Values from experiment

As measured, MnAl2O4 (spinel, Fd-3m, Z = 8, 6% Mn on B site, X-ray diffraction) is found to have a unit cell volume of 556.3 Å³. BaTiO3 (P4mm, 5 atoms per cell, 295 K, powder XRD) was studied experimentally, and its unit cell volume equals 64.38 Å³. DyIO (P4/nmm, Z = 2) was studied experimentally, and its unit cell volume equals 142.3 Å³. Sc6Ni16Ge7 (Mg6Cu16Si7 type, Fm-3m, Z = 4) was studied experimentally, and its unit cell volume equals 1586 Å³. PbMo6S8 (rhombohedral, R-3, 45 atoms per cell, hexagonal axes) was studied experimentally, and its unit cell volume equals 837.8 Å³. As measured, Ti2O3 (corundum, R-3c, hexagonal axes, Z = 6) is found to have a unit cell volume of 313.2 Å³. PbTaSe2 (alpha phase, hexagonal, P-6m2, Z = 1, X-ray diffraction) was studied experimentally, and its unit cell volume equals 96.38 Å³. As measured, FeBr3 (α-TiCl3 type, R-3, hexagonal axes, 24 atoms per cell, X-ray diffraction) is found to have a unit cell volume of 656.8 Å³. As measured, NiTi (B2, Pm-3m, 2 atoms per cell, 298 K) is found to have a unit cell volume of 27.41 Å³. Zn2CuAu (Fm-3m, Z = 4, diffraction) was studied experimentally, and its unit cell volume equals 228.1 Å³. SmBi (NaCl type, Fm-3m, Z = 4) was studied experimentally, and its unit cell volume equals 257 Å³. As measured, CsSr2Nb3O10 (P4/mmm, 16 atoms per cell, diffraction) is found to have a unit cell volume of 235.4 Å³. Na2Li18Ge17 (P31m, 111 atoms per cell, 123 K, diffraction) was studied experimentally, and its unit cell volume equals 2043 Å³. As measured, Sm(OH)3 (P63/m, Z = 2) is found to have a unit cell volume of 129.3 Å³. Eu2Si5Pt3 (Ibam, 40 atoms per cell, 293 K, diffraction) was studied experimentally, and its unit cell volume equals 700.6 Å³. Ca4Al6O13 (I-43m, Z = 2, diffraction) was studied experimentally, and its unit cell volume equals 695.5 Å³. PdAl (CsCl type, Pm-3m, 2 atoms per cell, phase stable above 1128 K) was studied experimentally, and its unit cell volume equals 28.34 Å³. As measured, NdMn6Sn6 (Immm, Z = 6, powder XRD refinement) is found to have a unit cell volume of 1457 Å³. As measured, KZrSnF7 (Pmna, Z = 4, diffraction) is found to have a unit cell volume of 620.1 Å³. As measured, RbF (fcc, Fm-3m, Z = 4, 0 K, extrapolated from room temperature to static limit, zero-point motion removed) is found to have a unit cell volume of 174.7 Å³. As measured, ZnFe2O4 (Fd-3m, Z = 8, powder X-ray diffraction) is found to have a unit cell volume of 601.6 Å³. As measured, EuCoGe3 (BaNiSn3-type tetragonal, I4mm, 10 atoms per cell, single crystal, x-ray diffraction) is found to have a unit cell volume of 184.4 Å³. As measured, Zr3Mn4Si6 (P42/mbc, 104 atoms per cell, diffraction) is found to have a unit cell volume of 1499 Å³. BaB2O4 (R3c, hexagonal axes, 126 atoms per cell, 153 K, diffraction) was studied experimentally, and its unit cell volume equals 1726 Å³.